Simulation summary

PBEsol gives TaScBa2O6 in P4/mmm, no. 123 a calculated band gap of 1.07 eV. When TaScBa2O6 (Fm-3m) is measured, the band gap is 4.66 eV (powder, diffuse reflectance). r2SCAN+rVV10 predicts that In2C3N6 in R-3c, no. 167 has a calculated band gap of 2.64 eV. HSE06 gives Cr3Ti3C4 in P3m1, no. 156 a calculated band gap of 0.00 eV. HSE06 gives VRbCs2F6 in R-3m, no. 166 a calculated band gap of 3.69 eV. HSE06+D3 gives GaCuSi2P4 in I-42m, no. 121 a calculated band gap of 1.18 eV. r2SCAN predicts that CoTiAs(010) in Pnma, no. 62 (slab thickness = 7.3 Å) has a calculated band gap of 0.00 eV. r2SCAN+rVV10 predicts that Cs2GeO2Se in P2_1/m, no. 11 has a calculated band gap of 2.56 eV. HSE06 predicts that Ba3SbO6 in R-3 has a calculated band gap of 0.51 eV. r2SCAN gives Sn2Ni2VSc in Pmn2_1, no. 31 a calculated band gap of 0.42 eV. HSE06 predicts that cadmium hafnate in R-3, no. 148 has a calculated band gap of 4.57 eV. HSE06 gives AlSr2BaO4F in I4/mcm, no. 140 a calculated band gap of 6.12 eV. r2SCAN gives Sc5AsSe4 in Immm, no. 71 a calculated band gap of 0.00 eV. HSE06 gives TiCs2I5Br in I4mm, no. 107 a calculated band gap of 1.75 eV. r2SCAN predicts that Sc2N in R-3m, no. 166 has a calculated band gap of 0.00 eV. PBEsol-1/2 gives NaGe3P3 in Pmc2_1, no. 26 (structure relaxed at the r²SCAN level) a calculated band gap of 1.47 eV. When it is measured, the band gap is 2.06 eV (powder, diffuse reflectance). r2SCAN+U predicts that W2AlMnO8 in P-1, no. 2 has a calculated band gap of 1.15 eV.